First-principles data

compound, symmetry, theory, computed least direct gap [eV], experiment
beta-beryllium iodide, -, HSE06+D3, 4.70, -
NaVO3, Cc, HSE06, 3.13, "NaVO3 (C2/c): band gap = 3.1 eV (powder, 295 K, diffuse reflectance)"